Calculated properties

La5Ge3S in P63/mcm was studied in DFT-r2SCAN, where its net magnetic moment μ equals 0.1 μ_B/atom.
amorphous SnO2–SiO2–Al2O3 (83.3 mol% SnO2, 12.5 mol% SiO2, 4.2 mol% Al2O3) was studied in r²SCAN+rVV10 (remark: a learned potential made the glass; this method failed its lab check; its conductivities tend to be low), where its Allen–Feldman thermal conductivity κAF at T = 600 K equals 0.870 W/mK.
rhombohedral cobalt carbonate in R-3c, No. 167 (at 600 K) was studied in r²SCAN+U, where its frequency below which phonons contribute 50% of κL equals 109 cm-1 and its frequency below which phonons contribute 90% of κL equals 252 cm-1.
tetragonal Sr3AlO4F in I4/mcm, No. 140 was studied in DFT-r2SCAN, where its formation energy equals -3.4 eV atom⁻¹.
Within DFT-r2SCAN, tetragonal La-Au-Li compound LaAu2Li2 in I4/mmm, No. 139 is found to have an a of 4.013 Å, a lattice parameter c of 13.15 Å, a density of 8.576 g/cm3, an average nearest-neighbor distance of 2.810 Å, a smallest first-neighbour distance of lithium of 2.715 Å and a longest Li bond length in the first coordination shell of 2.838 Å.
Within DFT-r2SCAN, monoclinic sodium tantalum sulfide (NaTaS3) in C2/c, No. 15 is found to have a formation energy of -1.2 eV atom⁻¹.
Within r²SCAN+rVV10, V2Te in P4/nmm is found to have an average volume per atom of 18 A^3/atom.
Within DFT-HSE06, monoclinic W(PO4)F in C2/c, No. 15 is found to have a calculated energy band gap of 2.0 eV.
AgNi2RuO6 in R3 was studied in r²SCAN+U, where its number of 2p electrons per oxygen atom in filled states equals 4.9 and its occupied O 2p band centre relative to the VBM equals -3.67 eV.
cubic zinc sulfide (-2% uniaxial strain along [001]) was studied in DFT-PBEsol, where its lowest zone-center optical phonon frequency (negative if imaginary) equals 280.0 cm-1, its orientationally averaged electronic relative permittivity εr,∞ equals 6.067, its polarization-averaged long-wavelength refractive index equals 2.463 and its birefringence (ne − no) equals -0.022. As measured, unstrained ZnS (F-43m) has a refractive index of 2.37 (at 589 nm). As measured, unstrained ZnS (cubic, F-43m) has an electronic permittivity of 5.13. As measured, unstrained ZnS (wurtzite, P63mc) has a size of the birefringence of 0.004 (single crystal, at 1400 nm).
Li3NbO4 (100) [I-43m]/TmOI (001) [P4/nmm] was studied in r²SCAN+rVV10 with HSE06 band edges (remark: 4f levels left out), where its VBO (Li3NbO4 − TmOI) equals -0.67 eV and its CBO (Li3NbO4 − TmOI) equals 0.80 eV.
LaNi2In in Pmma was studied in DFT-r2SCAN, where its plasma frequency ωp equals 3.54 eV, its rms electron group velocity at EF equals 4.28 ×10⁵ m/s, its ρ0λ product equals 18.1 ×10⁻¹⁶ Ω m², its min. plasma freq. equals 3.19 eV, its max. plasma freq. equals 3.78 eV and its ρ × λ (best axis) equals 16.3 ×10⁻¹⁶ Ω m².
trigonal Pt3P2S8 in P-3m1, No. 164 was studied in r²SCAN+rVV10, where its EFG Vzz (P) equals -6.22 ×10²¹ V/m² and its (Vxx − Vyy)/Vzz at the P site equals 0.00.
Within rev-vdW-DF2, trigonal Sn5SSe8Te in P3m1, No. 156 (on the lattice of Pt5SSe8Te) is found to have a DOS within ~0.4 eV of EF of 0.321 states/eV per atom.
Within DFT-r2SCAN, Ti2AlC MAX phase in P63/mmc, No. 194 is found to have an average volume per atom of 14 A^3/atom.
Within DFT-r2SCAN, hexagonal KGe3TaO9 in P-6c2, No. 188 is found to have a wavenumber of the most intense Raman band of 465 cm-1, a percentage of the total Raman spectral area in the strongest line of 28, a Raman efficiency dS/dΩ of the most intense line of 94 ×10⁻⁹ per cm per sr, a total Raman scattering efficiency of 330 ×10⁻⁹ per cm per sr and an average ion-clamped dielectric constant of 3.01.
A neutral vacant Se site in orthorhombic Cd6SSe2Te3 in C222, No. 21 (24-atom cell, from the pure elements) was studied in DFT-r2SCAN, where its formation energy equals 2.9 eV.
Tl2Sr2O5 in Ima2 was studied in DFT-r2SCAN, where its density equals 7.35 g/cm3, its energy relative to competing phases equals 49 meV per atom and its cohesive energy Ec equals 4.22 eV atom⁻¹.
Within HSE06+D3, zinc-blende BeSe in F-43m is found to have a calculated energy band gap of 3.4 eV. In the lab, it shows a band gap of 4.2 eV.
tetragonal yttrium thorium oxide (Y2ThO5) in I-4m2, No. 119 (temperature: 300) was studied in Boltzmann equation in PET-MAD, on a structure that the potential relaxed and DFT didn't, where its average lattice thermal conductivity at 300 K from the Boltzmann transport equation with a machine-learned potential equals 3.70 W/mK, its largest eigenvalue of the κl tensor at 300 K (MLIP + BTE) equals 4.52 W/mK, its phonon thermal conductivity κph in the direction where it is lowest, from the Boltzmann equation with an ML potential at 300 K equals 2.05 W/mK, its max-to-min anisotropy ratio of the phonon thermal conductivity at 300 K from BTE calculations with a machine-learned force field equals 2.20, its MLIP-BTE average κ_lat at 300 K with no isotope scattering equals 3.70 W/mK and its mean frequency-normalised phonon linewidth at 300 K from MLIP-based Boltzmann transport equals 4.63 %.
Within DFT-r2SCAN, hexagonal holmium nickel phosphide (Ho2Ni12P7) in P-6, No. 174 is found to have a PDOS(EF) of holmium 5d orbitals per eV per atom of Ho of 0.40, a PDOS(EF) of nickel 3d orbitals per eV per atom of Ni of 0.54 and a PDOS(EF) of phosphorus 3p orbitals per eV per atom of P of 0.28.
Within DFT-r2SCAN, cubic nickel aluminum antimonide (NiAlSb) in F-43m, No. 216 is found to have a lowest zone-center optical phonon frequency (negative if imaginary) of 206.7 cm-1.
Electrons in pyrochlore Y2Hf2O7 in Fd-3m was studied in HSE06 + SOC, where its S (300 K, doping 1e+18 cm⁻³) equals -436 uV/K, its S (300 K, doping 1e+19 cm⁻³) equals -243 uV/K, its S (300 K, doping 1e+20 cm⁻³) equals -86 uV/K and its S (300 K, doping 1e+21 cm⁻³) equals -21 uV/K.
Within DFT-r2SCAN, orthorhombic Ti-Co compound Ti2Co7 in Fmmm, No. 69 is found to have an elastic modulus c11 of 330 GPa, an elastic modulus c12 of 99.2 GPa, an elastic modulus c13 of 107 GPa, an elastic modulus c22 of 293 GPa, an elastic modulus c23 of 130 GPa and an elastic modulus c33 of 317 GPa.
Within r²SCAN+rVV10, amorphous (Ta2O5)0.472(Bi2O3)0.154(TiO2)0.26(BaO)0.114 (remark: a learned potential made the glass) is found to have a density of 7.30 g/cm3.
Within DFT-r2SCAN, tetragonal barium strontium zinc fluoride (BaSrZn2F8) in I-4, No. 82 is found to have a B0 of 61 GPa.
orthorhombic bismuth selenoiodide in Pnma, No. 62 was studied in DFT-PBEsol, where its formation energy equals -0.4 eV atom⁻¹. As measured, BiSeI (Pnma) has a formation enthalpy of -102.4 kJ/mol, or -0.3538 eV/atom (powder, 298 K, EMF with an ionic-liquid electrolyte).
Within r²SCAN+rVV10, rhombohedral KLi2SbCl6 in R-3, No. 148 is found to have a mean Bader atomic volume of potassium of 21.5 Å³, a mean Bader atomic volume of lithium of 3.7 Å³, a mean Bader atomic volume of antimony of 18.3 Å³ and a mean Bader atomic volume of chlorine of 32.4 Å³.
CaPtAs in I41md was studied in DFT-r2SCAN, where its plasma frequency ωp equals 3.14 eV, its rms electron group velocity at EF equals 4.71 ×10⁵ m/s, its ρ0λ product equals 24.6 ×10⁻¹⁶ Ω m², its min. plasma freq. equals 2.07 eV, its max. plasma freq. equals 3.55 eV and its ρ × λ (best axis) equals 19.5 ×10⁻¹⁶ Ω m².
Within DFT-r2SCAN, tetragonal Ca-Nb-Ru compound CaNbRu2 in P4/mmm, No. 123 is found to have a wavelength of the dip in reflectivity of 420 nm and a reflectivity at the dip wavelength of 45 %.
P-type transport in perovskite potassium zinc fluoride in Pm-3m, No. 221 was studied in HSE06 + SOC, where its S (300 K, doping 1e+18 cm⁻³) equals 718 uV/K, its S (300 K, doping 1e+19 cm⁻³) equals 520 uV/K, its S (300 K, doping 1e+20 cm⁻³) equals 321 uV/K and its S (300 K, doping 1e+21 cm⁻³) equals 125 uV/K.
orthorhombic Ni-Au-Zn compound Ni5AuZn6 in Cmmm, No. 65 was studied in DFT-r2SCAN, where its B0 equals 163 GPa.